Calculated properties

With HSE06 + spin-orbit coupling, we obtain for holes in Ba2MgBi2 [Ibam] a maximum power factor per unit relaxation time (PF/τ) at 300 K of 5.2 ×10¹⁰ W/(m K² s), a maximum power factor per unit relaxation time (PF/τ) at 600 K of 16 ×10¹⁰ W/(m K² s) and a maximum power factor per unit relaxation time (PF/τ) at 900 K of 26 ×10¹⁰ W/(m K² s). With DFT (r2SCAN), we obtain for F6 Na1 Rb2 Rh1 [No. 225] a conduction-band effective mass of 2.60 m0. With DFT (r2SCAN), we obtain for δ′-niobium(III) nitride (20$\bar{2}$1) a specific surface energy of 2.47 J/m^2. Calculations on LaCuSnS3 [Pnma] with DFT (r2SCAN) yield a VBM-referenced center of mass of the occupied Sn 5s partial DOS of -5.53 eV, a 5p orbital population per Sn atom (occupied states) of 1.6, a 3p orbital population per S atom (occupied states) of 4.7 and a VBM-referenced center of mass of the occupied S 3p partial DOS of -3.20 eV. Calculations on Ge substituting for As in CuGa3As2Se2 [P-4m2] (1 in 8) with MACE-MPA-0+D3(BJ) (machine-learned potential) yield an energy of substitution of 0.81 eV. With r2SCAN+U, we obtain for Be1 Cr2 O6 Pa1 [No. 1] a DOS effective mass m$_{d}$* of the conduction band of 18 m0, a conduction band effective density of states N$_{c}$ at 300 K of 1.9e+21 per cm³, a separation between the lowest conduction band and the next one of the same spin of 0.01 eV, a hole effective mass of 7.2 m0, a hole DOS effective mass of 9.8 m0 and an effective DOS N$_{v}$ (T = 300 K) of 7.7e+20 per cm³. Calculations on jadeite (NaAlSi2O6) [C2/c] with DFT (r2SCAN) yield a DOS effective mass m$_{d}$* of the conduction band of 0.44 m0, a conduction band effective density of states N$_{c}$ at 300 K of 7.3e+18 per cm³, a gap to the next-higher conduction band of 3.20 eV, a hole effective mass of 5.1 m0, a hole DOS effective mass of 5.8 m0 and an effective DOS N$_{v}$ (T = 300 K) of 3.5e+20 per cm³. With DFT (PBEsol), we obtain for ScCo2Sn [Fm-3m] (-1.5% biaxial strain in the (001) plane) a density of states within about 0.2 eV of the Fermi energy of 0.405 states/eV per atom, an average Fermi velocity of 3.876 10⁵ m/s, a spin polarization near the Fermi level of 72.43 %, a largest local magnetic moment (spin contribution) of 0.616 μB, a strain energy of 5.315 meV per atom and an average of the two in-plane principal stresses (tension taken as positive) of -3.890 GPa. In the lab, unstrained ScCo2Sn (Fm-3m) shows an ordered moment of 0.55 μB (for Co, magnetization at 5 K). With r2SCANh, we obtain for Mg3 N4 W1 [No. 31] a mean atomic volume of 12.8 A^3/atom. With r2SCAN+U, we obtain for MnAlO3 [P-1] a magnetic moment of 0.00 Bohr magnetons per atom. With an estimate of Ce³⁺'s light (r2SCAN+U ΔSCF and a learned potential's force constants, scaled to measurement), we obtain for Br6 Cs2 Na1 Y1 [No. 166] an estimated Ce³⁺ 5d→4f emission energy of 3.16 eV. With DFT (r2SCAN), we obtain for Al2 Au2 Sn1 [No. 139] a R at λ = 450 nm of 70 %, a R at λ = 550 nm of 75 %, a R at λ = 633 nm of 76 % and a R at λ = 650 nm of 76 %. With DFT (r2SCAN), we obtain for alluaudite-type NaCu$_{4}$(AsO$_{4}$)$_{3}$ a magnetic moment of 0.00 Bohr magnetons per atom. With DFT (r2SCAN), we obtain for Al1 Be2 Li1 S4 [No. 121] a mean atomic volume of 16.7 A^3/atom. With MACE-MPA-0 (machine-learned potential), we obtain for WMoIr2Co4 [Amm2] (-1% biaxial strain in the (001) plane) a mean atomic volume of 12.6 A^3/atom. Calculations on CoSbS [P213] (at 600 K) with DFT (r2SCAN) yield a size of cubic forces relative to harmonic forces in per cent for classical thermal motion of 18, a percentage contribution of four-phonon processes to the scattering of heat-carrying phonons of 5 and a tunnelling contribution as a percentage of thermal conductivity of 2. With r2SCAN with HSE06 band edges, we obtain for interstitial H (H$_\text{i}$) in Ba2 O7 Si2 Zn1 [No. 15] a transition level ε(-1/+1) measured from the VBM of 3.95 eV and a transition level ε(-1/+1) measured down from the CBM of 1.96 eV. Calculations on Co1 Fe6 Pt1 [No. 187] with LAK (remark: not the ground state) yield a density of states within about 0.2 eV of the Fermi energy of 0.527 states/eV per atom, a spin polarization near the Fermi level of -54.25 % and a largest local magnetic moment (spin contribution) of 3.025 μB. Calculations on Mn1 P1 Se4 [No. 12] (calculated at 300 K) with r2SCAN+rVV10 (remark: metallic, and in good metals electrons carry most of the heat; the lattice part leaves out scattering by electrons, so may be too high) yield a lattice heat conductivity of 9.3 W/mK, a lattice thermal conductivity κ$_{pure}$ of isotopically pure material of 9.5 W/mK, a κ$_{lat}$ (grain size 100 nm) of 6.0 W/mK, a lattice contribution to the thermal diffusivity of 5.1 mm²/s, an isochoric heat capacity Cv of 1.82 MJ/(m³ K) and a heat-capacity-weighted anharmonic phonon linewidth as a percentage of frequency of 1.7. With DFT (PBEsol), we obtain for SiPb [Iba2] a mean atomic volume of 26.6 A^3/atom. With r2SCAN + spin-orbit coupling, we obtain for anti-Ruddlesden–Popper Ba$_{4}$As$_{2}$O [No. 139] (remark: The undoped crystal's own electrons and holes change the coefficient by 10 μV/K or more up to 10¹⁸ per cm³ at 900 K, and the second set's often at heavier doping and lower temperature too. Those values hang on the gap, and on giving electrons and holes the same relaxation time. r2SCAN usually makes a gap too narrow. HSE06 gives these bands a gap of 1.13 eV) an undoped thermopower at 600 K with ∇T along a of -272 uV/K, an undoped thermopower at 900 K with ∇T along a of -267 uV/K, a Seebeck coefficient along c at zero doping and T = 600 K of -423 uV/K and a Seebeck coefficient along c at zero doping and T = 900 K of -300 uV/K. Calculations on Al1 Ca1 Ga2 N3 O1 [No. 156] with DD-r2SCANH with spin-orbit coupling yield a calculated VBM–CBM gap of 4.43 eV. Calculations on Ni7 P3 [No. 148] with DFT (r2SCAN) yield an interband contribution to ε$_{2}$ at 3 eV of 12 and an interband contribution to ε$_{2}$ at 5 eV of 8.2. With r2SCAN+U+rVV10 shifted to the HSE06 gap, we obtain for Br2 Fe2 O5 Sr3 [No. 139] a refractive index for 589 nm light polarised normal to the c axis of 2.09 and a c-axis refractive index at 589 nm of 2.06.